Compound & Symmetry & System & measured & Method & Result \\
\hline
K$_{2}$LiVF$_{6}$ & Fm$\bar{3}$m, #225 & - & - & PBEsol, harmonic & ω$_{max}$ (PBEsol phonons) 581 cm⁻¹; largest imaginary phonon frequency from PBEsol (shown as negative, 0 if none) 0 cm⁻¹; lowest zone-centre optic phonon wavenumber calculated with PBEsol (negative when imaginary) 81 cm⁻¹; constant-volume heat capacity at 298 K (PBEsol, harmonic approximation) 219 J/(mol K) \\
KScO$_{2}$ & R$\bar{3}$m, #166 & - & - & DFT-PBEsol & min. optical phonon freq. at Γ (imag. as negative) 127.0 cm⁻¹; mean linear thermal expansivity at 300 K 12.64 ppm/°C; linear thermal expansion coefficient perpendicular to the c axis at 300 K 11.36 ppm/°C; linear thermal expansivity along c at 300 K 15.19 ppm/°C; heat-capacity-weighted average of the mode Grüneisen parameters at 300 K 1.586; C$_{p}$ at 300 K 84.20 J/(mol K) \\
SrCu$_{4}$P$_{3}$ & P4/mmm, #123 & - & - & a learned potential, harmonic, at constant volume, on a structure that the potential relaxed and DFT didn't & constant-volume heat capacity C$_{V}$ at 298 K (MLIP, harmonic approximation) 184.8 J/(mol K) \\
ordered Ba$_{0.25}$Sr$_{0.75}$O & Pm$\bar{3}$m, #221 & - & - & DFT-PBEsol & mean linear thermal expansivity at 300 K 14.10 ppm/°C; heat-capacity-weighted average of the mode Grüneisen parameters at 300 K 1.771; C$_{p}$ at 300 K 46.74 J/(mol K); entropy (298.15 K) 61.02 J/(mol K) \\
C40 CrSi$_{2}$ & - & - & standard entropy = 58.6 J/(mol K) (298 K) & PET-OMAD-S (machine-learned potential) & entropy (298.15 K) 53.73 J/(mol K) \\
CaAl2Si2-type BaCd$_{2}$As$_{2}$ & - & - & - & PET-OMAD-S (machine-learned potential) & min. optical phonon freq. at Γ (imag. as negative) 56.10 cm⁻¹; mean linear thermal expansivity at 300 K 17.89 ppm/°C; linear thermal expansion coefficient perpendicular to the c axis at 300 K 13.00 ppm/°C; linear thermal expansivity along c at 300 K 27.66 ppm/°C; heat-capacity-weighted average of the mode Grüneisen parameters at 300 K 1.674; C$_{p}$ at 300 K 124.75 J/(mol K) \\
Cu3Au-type Ni$_{3}$Sn & - & - & Ni3Sn (P63/mmc): heat capacity = 101 J/(mol K) (290 to 373 K); Ni3Sn (β'): standard entropy = 131.4 J/(mol K) (298 K) & PET-OMAD-S (machine-learned potential) & min. optical phonon freq. at Γ (imag. as negative) 146.7 cm⁻¹; mean linear thermal expansivity at 300 K 11.36 ppm/°C; heat-capacity-weighted average of the mode Grüneisen parameters at 300 K 1.894; C$_{p}$ at 300 K 95.44 J/(mol K); entropy (298.15 K) 123.72 J/(mol K) \\
layered LiRhO$_{2}$ & - & - & - & PET-OMAD-S (machine-learned potential) & entropy (298.15 K) 69.92 J/(mol K) \\
YNiSb & F-43m & - & - & PET-OMAD-S (machine-learned potential) & mean linear thermal expansivity at 300 K 10.68 ppm/°C; heat-capacity-weighted average of the mode Grüneisen parameters at 300 K 1.606; C$_{p}$ at 300 K 72.48 J/(mol K); entropy (298.15 K) 103.11 J/(mol K) \\
Th3P4-type La$_{3}$Te$_{4}$ & - & - & - & PBEsol, quasi-harmonic to first order, at constant pressure, with the electrons' part, if any & constant-pressure heat capacity at 300 K calculated with PBEsol 179.2 J/(mol K) \\
Fe$_{2}$AsS$_{3}$ & Pm, #6 & double counting: fixed, kelvin: 600 & - & PBEsol+DMFT at 600 K with a fixed double counting & magnetic-ion contribution to the states at the poorer edge of the DMFT gap (0 if there is no gap or a wide band sets it) 0.0 %; electronic heat capacity coefficient by DMFT 18.6 mJ/(mol K²) \\
B2 ScRu & - & - & - & PET-OMAD-S (machine-learned potential) & mean linear thermal expansivity at 300 K 8.993 ppm/°C; heat-capacity-weighted average of the mode Grüneisen parameters at 300 K 1.555; C$_{p}$ at 300 K 47.28 J/(mol K); entropy (298.15 K) 62.12 J/(mol K) \\
LuBi$_{2}$O$_{4}$Br & P4/mmm, #123 & - & - & PET-OMAD-S (machine-learned potential) & min. optical phonon freq. at Γ (imag. as negative) 68.78 cm⁻¹; mean linear thermal expansivity at 300 K 17.73 ppm/°C; heat-capacity-weighted average of the mode Grüneisen parameters at 300 K 1.814; C$_{p}$ at 300 K 178.32 J/(mol K); entropy (298.15 K) 229.36 J/(mol K) \\
Dy$_{3}$Hg$_{3}$Sn$_{2}$ & Cmcm, #63 & - & - & PBEsol, quasi-harmonic to first order, at constant pressure, with the electrons' part, if any & constant-pressure heat capacity at 300 K calculated with PBEsol 205.6 J/(mol K) \\
SrZr$_{3}$N$_{4}$ & R$\bar{3}$m, #166 & - & - & PBEsol, quasi-harmonic to first order, at constant pressure & constant-pressure heat capacity at 300 K calculated with PBEsol 164.8 J/(mol K) \\
BaBeSi$_{2}$O$_{6}$ & P2$_{1}$, #4 & - & - & PBEsol, harmonic, at constant volume & constant-volume heat capacity at 298 K (PBEsol, harmonic approximation) 160 J/(mol K) \\
KCd2 & Imma & temperature: 100 & - & self-consistent phonons (a learned potential corrected by r²SCAN, on DFT's structure as the potential relaxed it when warm) & vibrational entropy at 100 K from SCPH with an r2SCAN-corrected machine-learning potential 75.9 J/(mol K); SCPH stabilisation temperature with a machine-learned force field corrected to the r2SCAN level 0.0 K \\
Cd$_{3}$K$_{2}$RbSb$_{3}$ & P$\bar{6}$2m & element: K & - & a learned potential, harmonic, on a structure that the potential relaxed and DFT didn't & edge ratio ν$_{high}$/ν$_{low}$ of the lowest-lying vibrational band gap predicted by an ML potential (1 for a gapless spectrum) 1; zero-point vibrational energy (ZPVE) from a machine-learning interatomic potential 17.4 meV/atom; vibrational contribution to the entropy at T = 298 K (ML potential) 437.4 J/(mol K); centroid of the K partial VDOS from a machine-learned force field (MLFF) 88 cm⁻¹; rms displacement of K along one axis at 298 K from a machine-learned potential 0.172 Å \\
hexagonal VB$_{2}$ & - & pressurized to 10 GPa & VB2 (P6/mmm) at ambient pressure: linear thermal expansion coefficient = 7.6 10⁻⁶/K (300 to 1300 K), linear thermal expansion coefficient = 4.7 10⁻⁶/K (in the basal plane, 300 K, high-temperature X-ray powder diffraction), heat capacity = 46.98 J/(mol K) (298 K); VB2 (hexagonal, P6/mmm) at ambient pressure: linear thermal expansion coefficient = 7.56 10⁻⁶/K & DFT-PBEsol & min. optical phonon freq. at Γ (imag. as negative) 511.9 cm⁻¹; mean linear thermal expansivity at 300 K 4.576 ppm/°C; linear thermal expansion coefficient perpendicular to the c axis at 300 K 2.909 ppm/°C; linear thermal expansivity along c at 300 K 7.910 ppm/°C; heat-capacity-weighted average of the mode Grüneisen parameters at 300 K 1.413; C$_{p}$ at 300 K 43.95 J/(mol K) \\
Mg$_{2}$CdF$_{6}$ & P$\bar{3}$1m, #162 & - & - & a learned potential, quasi-harmonic to first order, at constant pressure, on a structure that the potential relaxed and DFT didn't & C$_{p}$ at 300 K (MLIP) 187.2 J/(mol K) \\
cubic MnZrF$_{6}$ & - & temperature: 300 & - & PET-OMat, anharmonic (SCPH), at 300 K (on a structure that the potential relaxed and DFT didn't) & volume at 300 K from SCPH with a machine-learned potential 17.98 Å³/atom; SCPH vibrational entropy S$_{vib}$ at 300 K (MLIP) 224.0 J/(mol K) \\
BaCu$_{2}$Se$_{2}$ & I4/mmm, #139 & - & - & DFT-PBEsol & entropy (298.15 K) 218.60 J/(mol K) \\
rock salt NaF & - & - & linear thermal expansion coefficient = 36 10⁻⁶/K (293 K), Grüneisen parameter = 1.57 (expansion), heat capacity = 46.85 J/(mol K) (298 K), standard entropy = 51.5 J/(mol K) (villiaumite, 298 K) & DFT (LDA) & mean linear thermal expansivity at 300 K 26.40 ppm/°C; heat-capacity-weighted average of the mode Grüneisen parameters at 300 K 1.531; C$_{p}$ at 300 K 46.00 J/(mol K); entropy (298.15 K) 47.68 J/(mol K) \\
LiAg2Al & Fm-3m & - & - & DFT-PBEsol & min. optical phonon freq. at Γ (imag. as negative) 106.3 cm⁻¹; mean linear thermal expansivity at 300 K 19.00 ppm/°C; heat-capacity-weighted average of the mode Grüneisen parameters at 300 K 1.971; C$_{p}$ at 300 K 94.64 J/(mol K); entropy (298.15 K) 132.52 J/(mol K) \\